DFT results

We ran DFT-r2SCAN on BiCmV2O8 in I-4m2 and found that its absolute difference between majority- and minority-spin VBM energies is 0.49 eV and its width of the fully spin-polarized energy window above the CBM is 0.12 eV.
When Na3Gd(BO3)2 in P21/c is calculated with DFT-r2SCAN, the E_form is -2.7 eV/atom.
We ran DFT-r2SCAN on YVO4 in I41/amd (+1% uniaxial strain along [001]) and found that its volume per atom is 13 Å^3/atom. In experiments on unstrained YVO4 (I41/amd), the volume is 13.28 Å³/atom (diffraction).
When ordered Ba0.5Ca0.5Te in R-3m is calculated with HSE06 with spin–orbit coupling, the S (undoped, 900 K) is -281 μV/K.
We ran DFT-r2SCAN on Mn4FeCo10Ga5 in R-3m and found that its magnetic moment per atom is 0.0 μB/atom.
When Sr3Pt4Zn4 in Immm is calculated with DFT-r2SCAN, the elastic stiffness constant C11 is 88.4 GPa, the elastic stiffness constant C12 is 48.8 GPa, the elastic stiffness constant C13 is 63.0 GPa, the elastic stiffness constant C22 is 128 GPa, the elastic stiffness constant C23 is 84.1 GPa and the elastic stiffness constant C33 is 132 GPa.
When C16H16S2 in P21/c is calculated with r2SCAN+rVV10, the energy separation ΔE to the next valence band is 0.00 eV.
We ran DFT-r2SCAN on YMo2SbO9 in C2/c and found that its calculated bandgap energy is 3.5 eV.
We ran DFT-PBEsol on PdNi2Sn4 in R-3m (at 4 GPa) and found that its lowest zone-center optical phonon frequency (negative if imaginary) is 87.84 cm-1.
We ran GW (G₀W₀@r2SCAN) on Ca4Bi2O9 in P-3c1 and found that its calculated minimum vertical gap between the valence and conduction bands is 3.66 eV, its quasiparticle renormalization factor Z at the VBM is 0.73, its quasiparticle renormalization factor Z at the CBM is 0.79, its calculated band-gap energy (incl. SOC) is 3.62 eV and its calculated spin-orbit-corrected direct band-gap energy is 3.69 eV.
We ran DFT-r2SCAN on CsRb3Bi2O5 in Cm and found that its calculated minimum vertical gap between the valence and conduction bands is 3.29 eV and its calculated band-gap energy (incl. SOC) is 3.17 eV.
We ran DFT-r2SCAN on the Sn–vacancy complex (SnGa–VZn) in InGaZnO4 in P2/m (an ordered alloy) (remark: the host may rearrange around Sn_Ga–v_Zn(+2); a lower state of Sn_Ga–v_Zn(+2) may be missing) and found that its charge-state transition level (+2/−1) referenced to the VBM is -0.03 eV.
We ran r2SCAN with HSE06 band edges on a Cr substitutional on Ag (CrAg) in Ag10Si3S11 in P-1 (site 2i at 0.01 0.27 0.31, in the growth that favours it most) and found that its ΔE_f(q = +2) with the Fermi energy at the VBM is 0.25 eV, its ΔE_f(q = +1) with the Fermi energy at the VBM is 0.53 eV and its ΔE_f(q = 0) with the Fermi energy at the VBM is 1.78 eV.
We ran DFT-r2SCAN on Ba4Pd3Ge in Pmm2 and found that its number of electrons in occupied 5p states per Ba atom is 6.0, its occupied Ba 5p band center relative to the Fermi level is -13.93 eV, its number of electrons in occupied 4d states per Pd atom is 9.6, its occupied Pd 4d band center relative to the Fermi level is -2.55 eV, its number of electrons in occupied 4s states per Ge atom is 1.7 and its occupied Ge 4s band center relative to the Fermi level is -7.88 eV.
When K(O2)4 in P1 is calculated with DFT-r2SCAN, the energy above hull (E_hull) is 14 meV atom⁻¹, the E_coh per atom is 2.94 eV/atom and the density ρ is 1.87 g/cm³.
When a (10-10)-oriented Ti4SiN3 surface in P63/mmc (terminated by Si (out of Ti2SiN2) over 2 Ti (out of Ti4N2), 2 N (out of Ti2SiN2), Ti2Si (out of Ti2SiN2), Ti2N2 (out of Ti4N2), Ti2N2 (out of Ti2SiN2) and Ti2SiN2) is calculated with DFT-r2SCAN, the outward shift δz of outer Si atoms with respect to mid-slab is -0.20 angstrom.